Laboratory data

When Ti (P63/mmc, for ⁴⁹Ti, at room temperature, by nuclear magnetic resonance, on a powder, for Ti) is measured, the quadrupole coupling is 9.25 MHz.

Researchers measured SrSnO3 (Pnma, for ⁸⁷Sr, by nuclear magnetic resonance, for Sr) and found that its quadrupole coupling is 31.6 MHz.

When MoS2 (P63/mmc, for ⁹⁵Mo, by magic-angle-spinning NMR, on a powder, for Mo) is measured, the quadrupole coupling is 3.61 MHz.